First-principles data

Calculations on Ba2LaSbO6 (R-3, #148) with HSE06 hybrid DFT yield a theoretical smallest valence-to-conduction band separation at the same k-point of 5.90 eV.

With r2SCAN meta-GGA, we obtain for Mn3ZnN antiperovskite a cell volume per atom of 12.3 Å³/atom. When it is measured, the volume is 11.88 Å³/atom (diffraction).

Calculations on lithium thallium lutetium fluoride (LiTl2LuF6) (Fm-3m, #225) with HSE06 hybrid DFT yield a net magnetization of 0.00 μB/atom.

Calculations on strontium cerium vanadium oxide (SrCeV2O8) (I-4m2, #119) with Boltzmann equation in r²SCAN yield an off-diagonal share of the lattice thermal conductivity at 600 K from r2SCAN Boltzmann transport of 27 %, a directionally averaged lattice contribution to the thermal conductivity at 600 K (DFT, r2SCAN) of 2.3 W/m-K, a ratio of maximum to minimum directional lattice thermal conductivity at 600 K from the Boltzmann transport equation with the r2SCAN functional of 1.48, a 600 K lattice thermal conductivity (LTC) in the lowest-κ direction from r2SCAN Boltzmann transport calculations of 1.98 W/m-K and a mean relative phonon linewidth at 600 K (BTE, r2SCAN) of 7.2 %.

Calculations on fluorite-type AuGa2 (under uniaxial strain of +2.4% in the [001] direction) with CHGNet 0.3.0 (machine-learned potential) yield a cell volume per atom of 20.0 Å³/atom. As measured, unstrained AuGa2 (Fm-3m) has a volume of 18.57 Å³/atom (diffraction).

With PBE+D4, we obtain for lithium nitrate (R-3c, #167) a cell volume per atom of 9.9 Å³/atom.

With revPBE+D3(BJ), we obtain for cassiterite (tin dioxide) an electron effective mass of 0.14 m_e. In the lab, it shows an electron mass of 0.24 m_e (rutile).

With r2SCAN meta-GGA, we obtain for the Sr-Pd compound SrPd (Pnma, #62) a formation enthalpy of -0.60 eV per atom.

Calculations on 4H-SiC, doped with 10^20.1 cm⁻³ Al and 10^19.8 cm⁻³ Ge, grown at 1525 °C with anion share 1 with VASP (PBEsol with hybrid band edges) yield a log₁₀ of the free-hole density nh in cm⁻³ of 17.39, a log10 of the compensating charge density in cm⁻³ of 18.3 and a μ − μ_sat of 0.456 eV.

With HSE06 hybrid DFT, we obtain for barium lutetium titanium oxide (Ba4Lu2Ti2O11) (R32, #155) a cell volume per atom of 16.3 Å³/atom.

Calculations on rhombohedral cesium germanium tribromide (R3m, #160) with an optimally tuned hybrid with spin-orbit coupling yield a theoretical band-gap energy of 2.11 eV.

Calculations on sulvanite copper niobium selenide (P-43m, #215) with PET-OMAD-S (machine-learned potential) yield a bulk modulus K of 37 GPa.

Calculations on Ti3B4N (R-3m, #166) with DFT (PBE) yield a density ρ of 4.72 g/cc, an energy above the convex hull of competing phases of 49 meV atom⁻¹, a cohesion energy of 6.94 eV per atom and a density of states at the Fermi level of 0.41 per eV per atom.

Calculations on the Li-Ce-Mg compound LiCeMg (P6_3/mmc, #194) with DFT (PBE) yield a density ρ of 3.84 g/cc, an energy above the convex hull of competing phases of 113 meV atom⁻¹, a cohesion energy of 2.42 eV per atom and a density of states at the Fermi level of 2.16 per eV per atom.

Calculations on a (110)-oriented surface of B2 nickel monoaluminide (Pm-3m, #221) (12.2 Å slab) with DFT-LDA yield a work function φ of 4.99 eV. As measured, it has a work function of 4.8 eV (single crystal, (110) face).

Calculations on hcp Sc (P63/mmc) (-4.5% uniaxial strain along [0001], other dimensions held) with DFT (PBEsol) yield a lowest ω_opt(Γ) (< 0 if imaginary) of 149.3 cm-1, a ρph(300 K) in the ab plane of 53.06 uOhm cm, a phonon-limited resistivity along the c axis at room temperature of 19.43 uOhm cm, a total EPC strength λ of 0.486 and a mean free path le of conduction electrons at room temperature of 2.666 nm. As measured, unstrained Sc (P63/mmc) has a resistivity of 70.9 μΩ cm (in the basal plane, 295 K, handbook value) and a resistivity of 26.9 μΩ cm (along c, 295 K, handbook value).

With PET-OMAD, anharmonic (SCPH) (on a structure that the potential relaxed and DFT didn't), we obtain for AgSn3SbTe5 (R3m, #160) (temperature: 300) a minimum static SCPH frequency in the supercell at room temperature with a machine-learning interatomic potential of 14 cm-1, a lowest static phonon frequency among unit-cell-doubling modes at room temperature from SCPH using a machine-learning interatomic potential of 14 cm-1, a static frequency of the lowest-lying zone-centre optic mode, provided it is polar, at room temperature by SCPH with a machine-learning interatomic potential of 34 cm-1, a σ^A(300 K) from SCPH using an ML potential of 0.35, a vibrational contribution to the free energy at room temperature by SCPH with a machine-learned force field (MLFF) of -77.4 meV atom⁻¹ and a dynamical stabilization temperature (SCPH, machine-learned potential) of 0.0 K.

With r2SCAN meta-GGA, we obtain for SrBCF (Cmce) a theoretical smallest valence-to-conduction band separation at the same k-point of 1.29 eV.

Calculations on CoTi2S4 (Fd-3m) with DFT (PBEsol) yield a cell volume per atom of 16.6 Å³/atom.

Calculations on Ti2Cu2SiP (Pmc2_1, #26) with r2SCAN meta-GGA yield a density ρ of 5.86 g/cc, an energy above the convex hull of competing phases of 37 meV atom⁻¹, a cohesion energy of 4.89 eV per atom and a density of states at the Fermi level of 0.49 per eV per atom.

Calculations on the Hf-Au compound Hf2Au (I4/mmm, #139) with DFT (PBEsol) yield a lattice parameter a of 3.209 Å, a length of lattice vector c of 11.55 Å, a density ρ of 15.46 g/cc and an average nearest-neighbor distance ⟨dNN⟩ of 2.942 Å. When it is measured, a = 3.231, c = 11.606 Å (X-ray powder diffraction).

Calculations on Ba2ZrSi2O8 (Immm) with r2SCAN meta-GGA yield a density ρ of 4.61 g/cc, an energy above the convex hull of competing phases of 76 meV atom⁻¹ and a cohesion energy of 6.50 eV per atom.

With DFT (PBEsol), we obtain for B2 IrAl (pressure: 4 GPa) a ρ(300 K) of 3.2 uOhm cm.

Calculations on sodium phosphide (NaP3) (R-3m, #166) with DFT (PBEsol) yield a shear modulus (VRH average) of 1.69 GPa, an E_Hill of 4.87 GPa, a C11 of 16.30 GPa, a C12 of 13.27 GPa and a C13 of 10.38 GPa.

Calculations on scandium aluminum nitride (ScAlN2) (P4/mmm, #123) (under uniaxial strain of +1.2% in the [110] direction) with PET-MAD-S 1.6 (machine-learned potential) yield a cell volume per atom of 10.0 Å³/atom.

With DFT (PBEsol), we obtain for HfNbC2 (P-3m1) a ρ(300 K) of 69.1 uOhm cm.

Calculations on the K-Pb-Bi compound KPbBi2 (P4/mmm, #123) with r²SCAN+rVV10 yield a net magnetization of 0.00 μB/atom.

Calculations on tin monosulfide (P4_2/mmc, #131) with r2SCAN meta-GGA yield a theoretical band-gap energy of 0.00 eV. When SnS (Pnma) is measured, the band gap is 1.01 eV (powder, diffuse reflectance spectroscopy).

Calculations on AlB3N4 (C2/m, #12) with DFT-LDA yield a theoretical band-gap energy of 2.53 eV.

Calculations on ruthenium rhodium germanide (Ru3Rh3Ge8) (C2, #5) with r2SCAN meta-GGA yield a degree of current spin polarization (negative when minority-spin dominated) of 0.0 %, a smallest principal plasma frequency of 1.79 eV, a ħω_p (largest principal component) of 2.28 eV, a resistivity × mean free path (ρλ) of 31.6 10⁻¹⁶ Ω m², a ρλ along the best axis of 26.3 10⁻¹⁶ Ω m² and a ρ0λ along the worst transport axis of 38.6 10⁻¹⁶ Ω m².

With r2SCAN meta-GGA, we obtain for lithium magnesium tantalum oxide (Li3Mg4TaO8) (Cm, #8) a net magnetization of 0.00 μB/atom.

Calculations on the Ti-Au-Ga compound TiAuGa (P-6m2, #187) with r2SCAN meta-GGA yield a net magnetization of 0.00 μB/atom.